{"formula": "GaIrS", "sg": "Pmn21", "case": "(011) surface, ending in half a plane of Ga over S, from the bulk band edges", "xc": "r²SCAN", "surface electron affinity [eV]": 4.10}
{"formula": "Sr2Mn(PO4)(P2O7)", "sg": "P21/c", "case": "(001)-oriented surface, terminated by a half-occupied layer of O over a half-occupied layer of O and P, from the bulk band edges", "xc": "r²SCAN+U", "surface electron affinity [eV]": 6.32}
{"formula": "α-SnSe", "sg": "Pnma", "case": "(101) surface, ending in half a plane of Sn over Sn, from the bulk band edges", "xc": "r²SCAN+rVV10", "surface electron affinity [eV]": 3.89, "measured": "SnSe (orthorhombic (GeS-type, Pnma)): surface electron affinity = 4.03 eV ((100) face, photoemission plus optical absorption)"}
{"formula": "scandium sulfate (Sc2(SO4)3)", "sg": "R-3c", "case": "(01-12)-oriented surface, terminated by O over SO2, from the bulk band edges", "xc": "r²SCAN", "surface electron affinity [eV]": 3.63}
{"formula": "MgHgSi2As4 (001) surface", "sg": "I-4", "case": "terminated by a half-occupied layer of HgSi over 2 As, from the bulk band edges", "xc": "r²SCAN", "surface electron affinity [eV]": 4.09}
{"formula": "Zn2Sn2As3P (110) surface", "sg": "C2", "case": "terminated by a half-occupied layer of As over Zn, As and Sn, from the bulk band edges", "xc": "HSE", "surface electron affinity [eV]": 3.73}
{"formula": "Cd3Se2Te", "sg": "Imm2", "case": "(010) surface, 19.8 Å film", "xc": "HISS", "surface electron affinity [eV]": 4.20}
{"formula": "Sr4AlTaO8 (010) surface", "sg": "Cmmm", "case": "terminated by Sr2O2 over AlTaO4, from the bulk band edges", "xc": "HSE", "surface electron affinity [eV]": -0.45}
{"formula": "delafossite CuTaN2", "sg": "R-3m", "case": "(01-12) surface, ending in N over CuTa, from the bulk band edges", "xc": "r²SCAN", "surface electron affinity [eV]": 4.29}
{"formula": "NaCu2(SeO4)2(OH)2 (20-1) surface", "sg": "C2/m", "case": "terminated by O over O, Se and H, from the bulk band edges", "xc": "r²SCAN", "surface electron affinity [eV]": 7.91}
{"formula": "LuTa3O9 (10-1) surface", "sg": "P21/m", "case": "terminated by Lu over 2 O, from the bulk band edges", "xc": "HSE", "surface electron affinity [eV]": 2.24}
{"formula": "CaSc2S4", "sg": "Pnma", "case": "(001) surface, ending in S over CaS, from the bulk band edges", "xc": "HSE", "surface electron affinity [eV]": 4.04}
{"formula": "BiMgO3", "sg": "P21/c", "case": "(001) surface, ending in O over O and 2 Bi, from the bulk band edges", "xc": "HSE", "surface electron affinity [eV]": 2.85}
{"formula": "hexagonal strontium nickelate (10-12) surface", "case": "terminated by 2 O over SrO, from the bulk band edges", "xc": "HSE", "surface electron affinity [eV]": 4.41}
{"formula": "Pb3Sn2Se4Te", "sg": "R3m", "case": "(11-20) surface, 4.3 Å film", "xc": "r²SCAN", "surface electron affinity [eV]": 3.33}
{"formula": "Ba2MnTaO6", "sg": "I4/mmm", "case": "(001) surface, ending in O over 2 Ba, from the bulk band edges", "xc": "r²SCAN+U", "surface electron affinity [eV]": 2.14}
{"formula": "SrCu2O2 (101) surface", "sg": "I41/amd", "case": "terminated by a half-occupied layer of Cu over SrO, from the bulk band edges", "xc": "r²SCAN", "surface electron affinity [eV]": 1.04}
{"formula": "SrPdTeO6 (0001) surface", "sg": "P312", "case": "terminated by a half-occupied layer of Sr over 3 O, from the bulk band edges", "xc": "HSE", "surface electron affinity [eV]": 1.66}
{"formula": "La3NbO7 (110) surface", "sg": "C2221", "case": "terminated by O over O and 2 O, from the bulk band edges", "xc": "HSE", "surface electron affinity [eV]": 2.62}
{"formula": "Mg2GaPN4 (110) surface", "sg": "Pmn21", "case": "terminated by Ga over N, from the bulk band edges", "xc": "r²SCAN", "surface electron affinity [eV]": 1.34}
{"formula": "Sr2FeSbO6 (110) surface", "sg": "I4/m", "case": "terminated by O over FeSbO2, from the bulk band edges", "xc": "r²SCAN+U", "surface electron affinity [eV]": 3.66}
{"formula": "zuktamrurite (iron diphosphide)", "case": "(110)-oriented surface, terminated by P over P and 2 Fe, from the bulk band edges", "xc": "HSE", "surface electron affinity [eV]": 4.83}
{"formula": "K4P2S6·4H2O (010) surface", "sg": "P21/c", "case": "terminated by K over KS, from the bulk band edges", "xc": "r²SCAN", "surface electron affinity [eV]": 1.40}
{"formula": "Cu2BeSiSe4 (102) surface", "sg": "I-42m", "case": "terminated by Cu2BeSiSe4 over Cu2BeSiSe4, from the bulk band edges", "xc": "HSE", "surface electron affinity [eV]": 3.95}